Computed values

Im-3m Ta(110) on Pm-3m ScPt3(100), fit 2 by r²SCAN+rVV10 → work of separation 6.05 J/m², shortest distance across 2.60 Å, contact potential -0.383 eV
CoGa5Yb [P4/mmm] by DFT-r2SCAN → plasma frequency 4.27 eV, rms Fermi velocity 5.48 ×10⁵ m/s, resistivity times mean free path 15.2 ×10⁻¹⁶ Ω m², lowest plasma frequency 3.36 eV, highest plasma frequency 4.66 eV, resistivity times mean free path along best axis 12.8 ×10⁻¹⁶ Ω m²
Al8Fe4Zr [I4/mmm], (100) slab, terminated by ZrAl4 over Al by DFT-r2SCAN → work function 4.42 eV
indium formate [P6_3], oxygen self-interstitial by r²SCAN+rVV10 with HSE06 band edges → unpaired electrons (charge +1) 1, unpaired electrons (charge 0) 0.00, unpaired electrons (charge -1) 1, unpaired electrons (charge -2) 0.00
AgIn4SbSe8 [R3m] by r²SCAN+rVV10 → mean phonon frequency (Ag) 81 cm-1, mean phonon frequency (In) 107 cm-1, mean phonon frequency (Sb) 110 cm-1, mean phonon frequency (Se) 136 cm-1
CoMoO6Te [P2_12_12], at 300 kelvin by r²SCAN+U+rVV10 → median free path (heat carriers) 12 nm, median speed (heat carriers) 2.2 km/s, median lifetime (heat carriers) 5.0 ps
GaMnNi6 [P-6m2] by DFT-r2SCAN (remark: doubtful) → volume 11.2 Å³ per atom
InRu2Zr3 [P4/mmm] by DFT-r2SCAN → resistivity times mean free path along worst axis 24.5 ×10⁻¹⁶ Ω m²
Hf2MgO6Rb2 [R-3] by DFT-r2SCAN → energy above hull 44 meV/atom, cohesive energy 6.02 eV/atom, density 6.23 g/cm³, formation energy with spin-orbit coupling -3.017 eV/atom
PdCoIn4 [P4/mmm] by DFT (LDA) → volume 19.6 Å³ per atom
PbSiSn2 [I-42d] by DFT-PBEsol → lowest optical phonon at the zone centre (negative if imaginary) 28.83 cm⁻¹
film of P-6m2 TaN(10-10) on Pm-3m TaIr3(100) by r²SCAN+rVV10 → work of separation 3.54 J/m², shortest distance across 2.03 Å, contact potential 0.35 eV
AsLaO3 [P2_1/c] by DFT-r2SCAN → elastic constant (C44) 40.0 GPa, elastic constant (C55) 30.8 GPa, elastic constant (C66) 33.4 GPa, elastic constant (C15) -16.5 GPa, elastic constant (C25) -16.4 GPa, elastic constant (C35) -6.5 GPa
Ba2Pd4ScSn3 [P-4m2], neutral tin-site vacancy (4-fold site), periodic cell with 30 atoms by DFT-PBEsol → density of states within about 0.4 eV of the Fermi level 0.655 states/eV per atom
zirconium triselenide [Cmcm] by r²SCAN and r²SCAN+rVV10 → electronic permittivity 9.11, ionic permittivity 3.14, refractive index 3.02, birefringence 0.820, reflectance below the gap 0.252, electronic polarisability 17.0 Å³ per formula unit
Mo2Se3S [P3m1] by DFT-r2SCAN → powder d 11.5 pm/V, largest d with pump and harmonic polarised alike 24.7 pm/V, Miller ratio 0.007 pm/V
Co3ErP2 [Pmmn] by DFT-r2SCAN → mean Bader basin volume (Er) 13.5 Å³, mean Bader basin volume (Co) 11.1 Å³, mean Bader basin volume (P) 14.8 Å³
V13Fe3 [Amm2] by DFT-r2SCAN → magnetic moment 0.06 μB per atom
MnPO4·H2O [C2/c], at 300 kelvin by r²SCAN+U → frequency below which heat is carried (50%) 84 cm-1, frequency below which heat is carried (90%) 210 cm-1
Al13Sc2Ti5 [P4/mmm] by DFT-r2SCAN → bulk modulus 103 GPa
Cu2HgSiSe4 [I-42m], (001) surface, ending in half a plane of Cu over 2 Se, from the bulk band edges by DFT-HSE06 → surface electron affinity 4.32 eV
Nb3S10V [Pm] by rVV10 (remark: doubtful: the gap is so narrow that the bands may be inverted) → hole mass (harmonic mean over directions) 0.323 m_e
PtSn3Sr [I4mm] by DFT-r2SCAN → plasma frequency 4.09 eV, rms Fermi velocity 7.02 ×10⁵ m/s, resistivity times mean free path 22.5 ×10⁻¹⁶ Ω m², lowest plasma frequency 3.81 eV, highest plasma frequency 4.22 eV, resistivity times mean free path along best axis 22.0 ×10⁻¹⁶ Ω m²
Al2PSb [R3m] by DFT-r2SCAN → bulk modulus 68 GPa
BaCa5Te6 [C2/m], calcium self-interstitial, growth conditions giving the lowest defect formation energy by r²SCAN+rVV10 with HSE06 band edges (remark: further charges may be stable) → formation energy with Fermi level at valence band top (charge +2) -1.07 eV, formation energy with Fermi level at valence band top (charge +1) 1.05 eV, formation energy with Fermi level at valence band top (charge 0) 3.27 eV
MnZnMo2O8 [P-1], 2 + 2 superlattice by DFT-PBEsol → largest spin moment on one atom 3.703 μB
Fm-3m Al(111) on I4122 CdAs2(110) by r²SCAN+rVV10 with HSE06 band edges (remark: this method failed a lab check: a barrier's change between two metals on one substrate) → electron barrier 0.165 eV, hole barrier 0.745 eV
thallium arsenic selenide [R3m] by r²SCAN+rVV10 → volume 29.7 Å³ per atom; vs experimental value: volume = 28.50 Å³/atom (diffraction)
ClCs4O12 [Im-3] by DFT-r2SCAN → energy above hull 56 meV/atom, cohesive energy 2.98 eV/atom, density 3.29 g/cm³
strontianite (SrCO3) [Pnma], Sr vacancy by r²SCAN with HSE06 band edges (remark: further charges may be stable) → zero phonon line (electron capture at charge -1) 4.08 eV, relaxation energy (electron capture at charge -1) 1.36 eV, mean phonon energy (electron capture at charge -1) 77 meV, lower bound on the Huang Rhys factor (electron capture at charge -1) 17.7, classical barrier to nonradiative capture (electron capture at charge -1) 1.36 eV, emission peak if radiative (electron capture at charge -1) 2.72 eV
In4S3 [Pnnm], temperature: 300 by Boltzmann equation in r²SCAN → mean lattice thermal conductivity at 300 K by the Boltzmann equation in r2SCAN 0.70 W/(m K), mean width of the phonons, as a share of their frequency, at 300 K by the Boltzmann equation in r2SCAN 4.83 %, share of the lattice thermal conductivity that is tunnelling between modes at 300 K by the Boltzmann equation in r2SCAN 21.13 %
HZO [Pc], gallium-for-hafnium substitution complexed with a tantalum-for-hafnium substitution, ordered alloy by PBE0 (remark: some electrons of Ga_Hf–Ta_Hf(-4) may be the host's own; the host may rearrange around Ga_Hf–Ta_Hf(-4)) → metastable transition level above valence band (-3/-4) 5.68 eV